{"compound": "WFeSi (tungsten iron silicide)", "space_group": "F-43m", "method": "PBEsol", "volume [Å³ per atom]": 13.8}
{"compound": "Rh₃Ge₂ (rhodium germanide)", "space_group": "P-3m1", "method": "optB88-vdW", "volume [Å³ per atom]": 15.6}
{"compound": "EuCuSb (europium copper antimonide)", "space_group": "P6₃/mmc", "method": "r2SCAN", "volume [Å³ per atom]": 24.6}
{"compound": "NbMo4Cr", "space_group": "P4/mmm", "method": "PBEsol", "volume [Å³ per atom]": 15.0}
{"compound": "Ga₂InTeSe₂", "space_group": "P3m1", "method": "rev-vdW-DF2", "volume [Å³ per atom]": 28.4}
{"compound": "Ca₅PbTe₆ (calcium lead telluride)", "space_group": "C2/m", "method": "r2SCAN+rVV10", "volume [Å³ per atom]": 32.5}
{"compound": "Cs₂KYBr₆ (cesium potassium yttrium bromide)", "space_group": "Fm-3m", "system": "+3.6% isotropic strain within the (001) plane", "method": "PET-OMAD-S+D3(BJ) (machine-learned potential)", "volume [Å³ per atom]": 39.9}
{"compound": "VNi₁₂Sb₃ (vanadium nickel antimonide)", "space_group": "P4/mmm", "method": "r2SCAN", "volume [Å³ per atom]": 12.2}
{"compound": "cesium arsenide", "space_group": "P6₃cm", "method": "vdW-DF-cx", "volume [Å³ per atom]": 44.8, "experiment": "volume = 46.77 Å³/atom (293 K, diffraction)"}
{"compound": "In₂Al₅As₄Bi₃", "space_group": "R3m", "system": "uniaxially strained by -1.6% along [1-100]", "method": "PBEsol", "volume [Å³ per atom]": 27.8}
{"compound": "Sr2PoBr2", "space_group": "P-3m1", "method": "r2SCAN+rVV10", "volume [Å³ per atom]": 35.8}
{"compound": "Cu₂CSe₃", "space_group": "P1", "method": "r2SCAN+rVV10", "volume [Å³ per atom]": 19.3}
{"compound": "Nb2NiSe4", "space_group": "C2/m", "method": "r2SCAN", "volume [Å³ per atom]": 19.3}
{"compound": "C₃H₃O₂N₄I", "space_group": "P-1", "method": "r2SCAN+rVV10", "volume [Å³ per atom]": 12.5, "experiment": "volume = 13.07 Å³/atom (150 K, diffraction)"}
{"compound": "MgLa₂CoCu intermetallic", "space_group": "P4/mmm", "method": "MACE-MPA-0 (machine-learned potential)", "volume [Å³ per atom]": 26.4}
{"compound": "beta-magnesium molybdate", "space_group": "C2/m", "method": "r2SCAN", "volume [Å³ per atom]": 13.4, "experiment": "volume = 13.23 Å³/atom (293 K, diffraction)"}
{"compound": "Al₂HgPo₄", "space_group": "I-4", "system": "+1% isotropic strain within the (001) plane", "method": "HSE06", "volume [Å³ per atom]": 35.9}
{"compound": "ZrYO₂N", "space_group": "P-3m1", "method": "r2SCAN", "volume [Å³ per atom]": 12.8}
{"compound": "InAl6N7", "space_group": "R3m", "system": "-0.5% uniaxial strain along [0001]", "method": "r2SCAN", "volume [Å³ per atom]": 11.1}
{"compound": "CoNiIr intermetallic", "space_group": "Cmcm", "method": "r2SCAN", "volume [Å³ per atom]": 12.1}
{"compound": "In2AlPTe3", "space_group": "Cm", "method": "r2SCAN", "volume [Å³ per atom]": 31.3}
{"compound": "indium antimonide", "space_group": "P4₂/mnm", "method": "HSE06", "volume [Å³ per atom]": 37.0, "experiment": "InSb (F-43m): volume = 33.98 Å³/atom (diffraction)"}
{"compound": "Y₂ZnPdO₆ (yttrium zinc palladium oxide)", "space_group": "P2₁/c", "method": "r2SCAN", "volume [Å³ per atom]": 11.5}
{"compound": "ScTa₃N₆ (scandium tantalum nitride)", "space_group": "F-43m", "method": "r2SCAN", "volume [Å³ per atom]": 11.9}
{"compound": "In₂CoAu₃Sn₃ intermetallic", "space_group": "P3m1", "method": "PBEsol", "remark": "not the ground state", "volume [Å³ per atom]": 22.3}
{"compound": "Mg₂YSbN₄", "space_group": "P2/c", "method": "r2SCAN+rVV10", "volume [Å³ per atom]": 11.6}
{"compound": "ZnCd₂STe₂", "space_group": "Imm2", "method": "Stillinger-Weber (force field)", "volume [Å³ per atom]": 28.8}
{"compound": "TlBaMnCl₅ (thallium barium manganese chloride)", "space_group": "C2/c", "method": "r2SCAN+U+rVV10", "volume [Å³ per atom]": 33.6}
{"compound": "Zr₄RuCu intermetallic", "space_group": "Cmmm", "method": "PET-OMAD-S (machine-learned potential)", "volume [Å³ per atom]": 18.6}
{"compound": "IrSnS4", "space_group": "P2/m", "method": "HSE06+D3(BJ)", "volume [Å³ per atom]": 18.0}
{"compound": "Sc₃BiYLaO₉", "space_group": "Cm", "method": "r2SCAN", "volume [Å³ per atom]": 13.3}
{"compound": "MgBaAsBr", "space_group": "P4/nmm", "system": "+2% isotropic strain within the (110) plane", "method": "HSE06", "volume [Å³ per atom]": 30.3}